First-principles data

PdCu4Sn (space group F-43m) by WC => volume 13.6 Å³/atom
ScFePt6 (space group P4/mmm) by DFT (r2SCAN) => bulk modulus 232 GPa
ErMgSn (space group I4/mmm) by DFT (r2SCAN) (remark: 4f levels left out) => calculated band gap with spin-orbit coupling 0.00 eV
TaNbO5 (space group P21/m), (010) facet, 9.6 Å thin film by HSE06@PBE => surface ionization energy 7.36 eV
cubic Hf3N4 (space group I-43d) by hybrid DFT (HSE06) => calculated band gap 1.95 eV; vs measured: band gap = 2.05 eV (soft X-ray absorption and emission spectroscopy)
Ce2OSBr2 (space group Pmc21) by r2SCAN+rVV10 => electron mass within layers 2.0 m_e, electron density of states mass 2.8 m_e, effective density of conduction states at 300 K 1.2e+20 per cm³, distance to the next conduction band of its spin 0.10 eV, hole density of states mass 35 m_e, effective density of valence states at 300 K 5.3e+21 per cm³
Ca2LaCu4Ga2 (space group C2/m) by DFT (r2SCAN) => elastic constant (C44) 42.8 GPa, elastic constant (C55) 25.5 GPa, elastic constant (C66) 24.8 GPa, elastic constant (C15) -3.5 GPa, elastic constant (C25) 2.6 GPa, elastic constant (C35) 7.5 GPa
Ac2PtO4 (space group Cmce) by hybrid DFT (HSE06) => calculated band gap 1.63 eV
C22H42 (space group P-1) by r2SCAN+rVV10 => energy above hull 84 meV/atom, cohesive energy 4.31 eV/atom, density 1.07 g/cm³
Li2H4O2BrI (space group Pmm2) by evGW@r2SCAN => calculated smallest direct gap 7.211 eV
NaAg2Cd4 (space group I4/mmm) by DFT (r2SCAN) => field gradient Vzz (Cd) 7.33 ×10²¹ V/m², field gradient's asymmetry (Cd) 0.66
Ba6Sr8Ni (space group R-3) by BEEF-vdW (remark: doubtful: it includes the strain energy of another functional's geometry) => energy of formation -0.01 eV/atom
Ba2AmZrO6 (space group P4/mmm) by DFT (r2SCAN) => largest spin moment within a sphere 4.48 μB
Ca2RuRh3Si4 (space group P-4m2) by DFT (r2SCAN) => resistivity times mean free path along worst axis 19.1 ×10⁻¹⁶ Ω m²
SrNi2TeO6 (space group R3) by r2SCAN+U => energy above hull 81 meV/atom, density 6.05 g/cm³, formation energy with spin-orbit coupling -1.663 eV/atom
Pr2WN4 (space group Fddd) by DFT (r2SCAN) => energy of formation -1.32 eV/atom